{"compound": "BaYCuCoO5", "space_group": "#129", "method": "r2SCAN+U", "average volume per atom [Å³ per atom]": 12.6}
{"compound": "cubic perovskite CsCaCl3", "space_group": "#221", "method": "hybrid DFT (HSE06)", "average volume per atom [Å³ per atom]": 32.2}
{"compound": "Pd8Al", "space_group": "#139", "system": "at 6 GPa", "method": "GFN1-xTB (tight binding)", "average volume per atom [Å³ per atom]": 14.8}
{"compound": "K5CmO5", "space_group": "#12", "method": "DFT (r2SCAN)", "average volume per atom [Å³ per atom]": 19.1}
{"compound": "Gd2PuO6", "space_group": "#71", "method": "DFT (r2SCAN)", "average volume per atom [Å³ per atom]": 12.8}
{"compound": "Cs2LiCrH6", "space_group": "#164", "method": "DFT (r2SCAN)", "average volume per atom [Å³ per atom]": 17.0}
{"compound": "Pd2Ni", "space_group": "#139", "system": "spin polarization neglected", "method": "DFT-PBEsol", "average volume per atom [Å³ per atom]": 13.2}
{"compound": "Ba2RhZn", "space_group": "#194", "method": "r2SCAN+rVV10", "average volume per atom [Å³ per atom]": 35.0}
{"compound": "Hg4Tl8TeSeO2", "space_group": "#12", "method": "DFT-PBEsol", "average volume per atom [Å³ per atom]": 27.8}
{"compound": "InCu2Sn4", "space_group": "#166", "system": "ε_biax = -2% in the (11-20) plane", "method": "DFT (r2SCAN)", "average volume per atom [Å³ per atom]": 22.6}
{"compound": "SbTeSe", "space_group": "P-1", "method": "DFT (r2SCAN)", "remark": "doubtful", "average volume per atom [Å³ per atom]": 31.8}
{"compound": "rock-salt PuAs", "method": "DFT-PBEsol", "average volume per atom [Å³ per atom]": 23.7}
{"compound": "Nb3AlC", "space_group": "#221", "method": "optB88-vdW", "average volume per atom [Å³ per atom]": 16.0}
{"compound": "Ag2CdSnTeS2Se", "space_group": "#8", "system": "[010] axis strained uniaxially by +1.2%", "method": "hybrid DFT (HSE06)", "average volume per atom [Å³ per atom]": 27.9}
{"compound": "Cr2InB2", "space_group": "#65", "system": "[010] axis strained uniaxially by +1.5%", "method": "hybrid DFT (HSE06)", "average volume per atom [Å³ per atom]": 10.6}
{"compound": "RbKAgCl3", "space_group": "#11", "method": "r2SCAN+rVV10", "average volume per atom [Å³ per atom]": 31.0}
{"compound": "Cu4Si", "space_group": "#229", "method": "hybrid DFT (HSE06)", "average volume per atom [Å³ per atom]": 15.4}
{"compound": "GeSiC2", "space_group": "R3m", "system": "at 20 GPa", "method": "PET-OMat-S (machine-learned potential)", "average volume per atom [Å³ per atom]": 10.7}
{"compound": "Ca3Au4P2", "space_group": "C2/m", "method": "DFT (r2SCAN)", "average volume per atom [Å³ per atom]": 21.4}
{"compound": "BaCa2SiO5", "space_group": "#111", "method": "DFT-PBEsol", "average volume per atom [Å³ per atom]": 14.9}
{"compound": "Al2CS", "space_group": "#115", "system": "at 3 GPa", "method": "PET-OMat-S (machine-learned potential)", "average volume per atom [Å³ per atom]": 15.1}
{"compound": "Ta4Si2C5", "space_group": "R-3m", "method": "DFT-PBEsol", "average volume per atom [Å³ per atom]": 11.2}
{"compound": "In2CS", "space_group": "#166", "method": "PET-OMat-S (machine-learned potential)", "average volume per atom [Å³ per atom]": 17.3}
{"compound": "LuSc2InN4", "space_group": "#47", "method": "PET-OMat-S (machine-learned potential)", "average volume per atom [Å³ per atom]": 12.4}
{"compound": "Sr3InO", "space_group": "#221", "system": "ε_biax = -1% in the (001) plane", "method": "DFT (r2SCAN)", "average volume per atom [Å³ per atom]": 28.0}
{"compound": "La2AsBi", "space_group": "#166", "method": "PET-OMAD-S (machine-learned potential)", "average volume per atom [Å³ per atom]": 32.3}
{"compound": "MnFeSc2O6", "space_group": "#73", "method": "r2SCAN+U", "average volume per atom [Å³ per atom]": 11.3}
{"compound": "In2NpBr4Cl2", "space_group": "#12", "method": "r2SCAN+U", "average volume per atom [Å³ per atom]": 35.2}
{"compound": "Pt", "space_group": "#63", "experimental value": "Pt (Fm-3m): volume 15.09 Å³/atom (diffraction)", "method": "optB88-vdW", "average volume per atom [Å³ per atom]": 15.9}
{"compound": "KSmS2", "space_group": "#166", "experimental value": "volume 26.78 Å³/atom (293 K, diffraction)", "method": "DFT (r2SCAN)", "average volume per atom [Å³ per atom]": 27.1}
{"compound": "Li2MgGeO4", "space_group": "#31", "method": "DFT (r2SCAN)", "average volume per atom [Å³ per atom]": 10.7}
{"compound": "CdMoTeO6", "space_group": "#113", "experimental value": "volume 14.07 Å³/atom (293 K, diffraction)", "method": "revTPSS", "average volume per atom [Å³ per atom]": 14.2}